Calculations on CrFe14Ir [Cmmm] with r²SCAN yield an average volume of chromium atoms by Bader partitioning of 11.0 Å³, an average volume of iron atoms by Bader partitioning of 11.6 Å³ and an average volume of iridium atoms by Bader partitioning of 18.6 Å³.

With r²SCAN, we obtain for La5NS4 [R-3m] a second-order elastic constant C11 of 141 GPa, a second-order elastic constant C12 of 57.8 GPa, a second-order elastic constant C13 of 71.6 GPa, a second-order elastic constant C33 of 134 GPa, a second-order elastic constant C44 of 66.8 GPa and a second-order elastic constant C14 of 20.9 GPa.

With r2SCAN+rVV10 with HSE06 band edges, we obtain for a Ba₂ZrS₄(001) (I4/mmm)/Zr₃GeO₈(001) (I-42m) stack a barrier height for holes going from the film to the substrate of 2.22 eV and a barrier height for electrons going from the substrate to the film of -2.14 eV.

With HSE06, we obtain for Cs2K2CdSb2 [R-3m] a computed electronic band gap of 1.31 eV.

Calculations on RbSiH [P2₁/m] with r2SCAN+rVV10 shifted to the HSE06 gap yield a computed blueshift of the absorption onset from the bandgap of 0.12 eV, a direct absorption onset at α = 10 μm⁻¹ of 2.09 eV, an α_direct at λ = 589 nm of 10 per μm and an ideal solar conversion efficiency of a 0.5 micron thick PV cell without phonon-assisted absorption of 28.7 %.

Calculations on amorphous Hf₃₁.₆Al₇.₉O₃₁.₅N₂₉ with r2SCAN+rVV10 (remark: a learned potential made the glass) yield an ε_∞ of 5.54 and a zero-frequency dielectric constant of 24.0.

Calculations on NaLi3Nb4O12 [Im-3] with r²SCAN yield an energy above the convex hull of 26 meV atom⁻¹, an E_coh of 6.04 eV atom⁻¹ and a calculated density of 4.67 g cm⁻³.

With r2SCAN+rVV10, we obtain for Bi₄GeSe₇ [P-3m1] an electric field gradient V_zz at Ge of 0.32 ×10²¹ V/m², an asymmetry parameter η of the Ge EFG tensor of 0.00, a Ge NQCC (absolute value) of 1.53 MHz and a highest nuclear quadrupole resonance frequency of germanium of 0.254 MHz.

Calculations on silver plumbite [C2/c] with r²SCAN yield an electric field gradient V_zz at Pb of -32.7 ×10²¹ V/m², an asymmetry parameter η of the Pb EFG tensor of 0.59, an electric field gradient V_zz at O of -3.83 ×10²¹ V/m², an asymmetry parameter η of the O EFG tensor of 0.64, an O NQCC (absolute value) of 2.37 MHz and a highest nuclear quadrupole resonance frequency of oxygen of 0.666 MHz.

Calculations on C49 hafnium disilicide (non-spin-polarized) with r²SCAN yield a cell volume per atom of 16.2 A^3/atom. When HfSi2 (Cmcm) is measured, the volume is 16.23 Å³/atom (diffraction).

Calculations on La₂Ru₂Sn₂N [C2/m] with r²SCAN yield a La 5d PDOS per atom integrated over occupied states of 2.0, a La 5d-band center vs. E_F (occupied states) of -2.36 eV, a La 4f PDOS per atom integrated over occupied states of 0.2, a La 4f-band center vs. E_F (occupied states) of -1.81 eV, a Ru 4d PDOS per atom integrated over occupied states of 7.1 and a Ru 4d-band center vs. E_F (occupied states) of -2.53 eV.

With BEEF-vdW, we obtain for ordered Cd₀.₂₅Zn₀.₇₅S₀.₇₅Te₀.₂₅ [Cm] (remark: doubtful) a harmonic average of the effective mass of holes over crystal directions of 0.472 mₑ.

With r2SCAN+U+rVV10, we obtain for Rb2FeBr4 [P-1] an electric field gradient V_zz at Fe of 19.4 ×10²¹ V/m² and an asymmetry parameter η of the Fe EFG tensor of 0.04.

Calculations on BaCdAsF [P4/nmm] (under uniaxial strain of -0.75% in the [001] direction) with PET-MAD-S 1.6 (machine-learned potential) yield a cell volume per atom of 23.4 A^3/atom.

With r2SCAN+rVV10, we obtain for Fe(110) on V₂C(111) (ζ-Fe2N structure) an ideal work of separation of 4.02 J/m2, an interfacial work of adhesion (bounded above by 2γ of the metal) of 4.02 J/m2, a contact angle of 65 degrees and an interfacial separation of 0.95 Å.

With r²SCAN, we obtain for ordered BeSn₀.₅Ge₀.₅As₂ [I-4] a specific heat capacity at 300 K of 0.341 J/(g K).

With r²SCAN, we obtain for V₃MnRu₄ [Pmmm] a cell volume per atom of 13.4 A^3/atom.

Calculations on Cs₂MgPbSe₄ [I-42m] with r²SCAN yield a harmonic average of the effective mass of holes over crystal directions of 0.690 mₑ.

Calculations on strontium orthostannate [P4₂/ncm] with r²SCAN yield a vibrational free energy at 50 K of 53 meV atom⁻¹, a vibrational free energy at 100 K of 51 meV atom⁻¹, a vibrational free energy at 200 K of 38 meV atom⁻¹, a vibrational free energy at 298 K of 17 meV atom⁻¹, a vibrational free energy at 600 K of -87 meV atom⁻¹ and a vibrational free energy at 1000 K of -282 meV atom⁻¹.

With r²SCAN, we obtain for Mg₆CuIn₂ [P-62m] a plasma frequency ω_p of 5.61 eV, an rms band velocity at the Fermi level of 8.33 ×10⁵ m/s, a ρ_0 × λ of 13.9 ×10⁻¹⁶ Ω m², a min. plasma freq. of 5.07 eV, a Drude plasma energy (maximum over directions) of 6.55 eV and a product of bulk resistivity and mean free path (ρ_0λ) along the optimal axis of 11.2 ×10⁻¹⁶ Ω m².

Calculations on Fe2MnNi [Fm-3m] with HSE06 yield a computed electronic band gap of 0.00 eV.

Calculations on Zn₄IrCu [I4/mmm] with PBEsol (remark: without LO-TO splitting) yield a top zone-centre optical mode of 284 cm⁻¹.

Calculations on NH₄NO₃-II with HSE06 yield a computed direct gap E_g^dir of 5.62 eV and a computed E_g (with SOC) of 5.19 eV.

With r²SCAN, we obtain for Ca₂InSbO₆ [P2₁/c] (temperature: 300 K) a phonon thermal conductivity of 5.0 W m⁻¹ K⁻¹, a κ_L (isotopically pure) of 5.0 W m⁻¹ K⁻¹, a lattice thermal conductivity including grain-boundary scattering (100 nm grains) of 3.6 W m⁻¹ K⁻¹, a lattice contribution to the thermal diffusivity of 1.9 mm²/s, an isochoric volumetric heat capacity of 2.62 MJ/(m³ K) and a heat-capacity-weighted mean anharmonic linewidth relative to frequency (%) of 2.3.

With evGW@r2SCAN, we obtain for ordered Mg₀.₂₅Zn₀.₅Cd₀.₂₅S₀.₂₅Te₀.₇₅ [Pm] a computed electronic band gap of 2.17 eV.

With r²SCAN, we obtain for TiPt₃Al [C2/c] a G of 69.9 GPa, an elastic modulus (E) of 190 GPa, a Poisson coefficient of 0.36, a calculated density of 14.6 g cm⁻³, a B of 219 GPa and a universal anisotropy of 1.2.

Calculations on K₂TeBr₄I₂ [I4/m] (cell parameters taken from Rb₂TeBr₄I₂) with SOGGA11 yield a direction-averaged optical dielectric constant of 2.789, an orientationally averaged refractive index in the long-wavelength limit of 1.670 and a n_e − n_o of 0.109.

Calculations on HfNb₅C₄ [C2/m] with r²SCAN yield an electronic density of states at the Fermi level N(E_F) of 0.37 per eV per atom.

Calculations on C2/c CaGa4O7(110) on Fd-3m C(100) with r2SCAN+rVV10 yield a smallest cross-interface atomic separation of 1.40 Å.

With PBEsol, we obtain for NdCo2In [Pmma] an electron-phonon mass enhancement parameter λ of minority-spin carriers of 1.21 and a minority-spin transport electron-phonon coupling constant of 1.25.

Calculations on Sr3Mg4Pd4 [Immm] with r²SCAN yield an electronic density of states at the Fermi level N(E_F) of 0.40 per eV per atom.

Calculations on Ca₃LaPt₈ [R3m] with r²SCAN yield a cell volume per atom of 19.0 A^3/atom.